DFT results

## InPtSc₂ (Fm3̄m)
DFT-r2SCAN results
formation energy: -0.85 eV/atom

## HfTiC (R3m)
PET-OMAD-S (machine-learned potential) results
formation energy: -0.68 eV/atom

## brannerite-type zinc metavanadate
DFT-r2SCAN results
formation energy: -2.33 eV/atom

## Tl2Sb (I4/mmm)
DFT-r2SCAN results
formation energy: 0.02 eV/atom

## RuHfTe (F4̄3m)
DFT-r2SCAN results
formation energy: -0.72 eV/atom

## HfZrNb2N4 (I-4m2)
DFT-PBEsol results
formation energy: -1.53 eV/atom

## InCa₂Sr₂Sb (P2₁/m)
r²SCAN+rVV10 results
formation energy: -0.78 eV/atom

## CuCl (Cmme)
r²SCAN+rVV10 results
formation energy: -0.56 eV/atom
lab value: CuCl (F-43m): formation enthalpy -137.2 kJ/mol

## Sr2Ni5O12 (P-1), no spin
r²SCAN+rVV10 results
formation energy: -1.48 eV/atom

## HSF (I-4)
r²SCAN+D4 results
formation energy: -0.90 eV/atom

## Mo₂RhCsTe₆ (P1̄)
r²SCAN+rVV10 results
formation energy: -0.49 eV/atom

## RbCsH₂ (P4/mmm)
DFT-r2SCAN results
formation energy: -0.23 eV/atom

## Li4Sr3Ti2N6 (C2/m)
DFT-r2SCAN results
formation energy: -1.10 eV/atom

## AlScP₂ (P3m1)
PET-MAD-S 1.6 (machine-learned potential) results
formation energy: -0.88 eV/atom

## K₂Rb₂CsBr₅ (Immm)
DFT-r2SCAN results
formation energy: -1.99 eV/atom

## Ni₅U (F4̄3m)
DFT-r2SCAN results
formation energy: -0.21 eV/atom
lab value: formation enthalpy -237.2 kJ/mol (295 K, solution calorimetry in liquid aluminium)

## Heusler InCu₂Y (Fm3̄m)
DFT-PBE results
formation energy: -0.34 eV/atom

## PbSc2Br4Cl4 (C2/m)
rev-vdW-DF2 results
formation energy: -1.74 eV/atom

## spinel trinickel tetrasulfide
DFT-PBEsol results
formation energy: -0.48 eV/atom
lab value: formation enthalpy -301.1 kJ/mol (298.15 K, assessed value in thermochemical tables)

## BaLiN (P4₂/mmc)
DFT-r2SCAN results
formation energy: -0.49 eV/atom

## TaAuCs₂S₄ (C2)
r²SCAN+rVV10 results
formation energy: -1.20 eV/atom

## BaGa (Cmcm)
DFT-r2SCAN results
formation energy: -0.44 eV/atom

## CdBrCl (R3m)
DFT-PBE results
formation energy: -1.01 eV/atom

## IrLi₂As (F4̄3m)
DFT-PBE results
formation energy: -0.41 eV/atom